DFT results

r2SCAN+U gives FeTiO$_3$(OH) (Pc, No. 7) a maximum local magnetic moment of 3.98 μ_B, a net magnetization of 0.00 T and an E(lowest non-FM order) − E(FM) of -11 meV per magnetic atom.
Measurements on CuAlO2 (R-3m) at ambient pressure find a volume of 10.04 Å³/atom (diffraction). vdW-DF predicts that delafossite CuAlO2 (R-3m) (at 8 GPa) has an average volume per atom of 10.1 Å3/atom.
DFT-PBEsol predicts that 2H-CuInO$_2$ (P6$_3$/mmc, No. 194) (P = 8 GPa) has a frequency of the lowest Γ-point optical mode (negative values denote imaginary frequencies) of 29.34 cm-1, a Tr(κ$_L$)/3 at 300 K of 25.44 W/(m K), an in-plane (⊥ c) lattice thermal conductivity at 300 K of 23.59 W/(m K), a κ$_L$,c(300 K) of 29.13 W/(m K) and a direction-averaged lattice contribution to the thermal conductivity at 300 K with every element isotopically pure of 25.81 W/(m K).
In experiments on GaP (F-43m), the hole mass is 0.5 m_e (298 K), the shear modulus is 56.5 GPa and the Young's modulus is 140 GPa. DFT-PBEsol predicts that wurtzite GaP (P63mc) has a m$_h$* (harmonic average over directions) of 0.258 m_e, a Voigt–Reuss–Hill shear modulus of 52.50 GPa, a Young's modulus (Voigt–Reuss–Hill average) of 130.4 GPa, a stiffness matrix element C11 of 161.3 GPa and a stiffness matrix element C12 of 53.31 GPa.
r2SCAN+rVV10 gives PdP$_4$S$_6$ (F$\bar{4}$3m, No. 216) an enthalpy of formation of -0.26 eV per atom.
DFT-r2SCAN predicts that CsInF$_2$ (C2/c, No. 15) has an enthalpy of formation of -2.38 eV per atom.
r2SCAN+rVV10 gives a neutral V$_{\mathrm{Na}}$ center in Na$_2$AuBi (P6$_3$/mmc, No. 194) an E$_f$(V$_X$) for the least electronegative element X of 0.51 eV and a net magnetic moment of the vacancy supercell relative to the pristine supercell of 0.00 μ_B.
a learned potential, at 300 K with vibrations, on a structure that the potential relaxed and DFT didn't predicts that Co3IrAs4 (Pm) has a volume at 300 K from a machine-learned potential including vibrational effects of 14.02 Å3/atom.
DFT-PBE predicts that Ba2LaSbO6 (C2/m) has a net spin moment of 0.00 μ_B/atom.
r2SCAN+U gives Ca$_2$Fe$_3$O$_8$ (C2, No. 5) a maximum local magnetic moment of 3.91 μ_B, a net magnetization of 0.00 T and an E(lowest non-FM order) − E(FM) of -26 meV per magnetic atom.
r2SCAN+rVV10 gives Tl$_2$Cu$_2$Hf$_3$Se$_8$ (C2/m, No. 12) an average volume per atom of 24.0 Å3/atom.
r2SCAN+rVV10 predicts that perovskite CaZrS3 (Pnma) has an average volume per atom of 22.0 Å3/atom.
PET-OMAD-S (machine-learned potential) predicts that AlPb$_3$ (Pm$\bar{3}$m, No. 221) has an enthalpy of formation of 0.17 eV per atom.
r2SCAN+U gives BaMn$_2$O(PO$_4$)$_2$ (C2, No. 5) a density of 4.03 g/cc.
DFT-PBEsol predicts that Fe$_5$Co$_2$Ni$_3$ (P2/m, No. 10) (under uniaxial strain of +2% in the [010] direction, other dimensions fixed) has a density of electronic states g(E) within roughly 0.2 eV on either side of the Fermi level of 0.956 states/eV per atom, a spin polarization P close to the Fermi level of -51.00 %, a largest local magnetic moment (spin contribution) of 2.569 μ_B and a σ$_{uniaxial}$ (tensile > 0) of 6.281 GPa.
PET-OMat-S (machine-learned potential) gives YP$_6$ (Pm$\bar{3}$m, No. 221) a frequency of the lowest Γ-point optical mode (negative values denote imaginary frequencies) of -173.5 cm-1.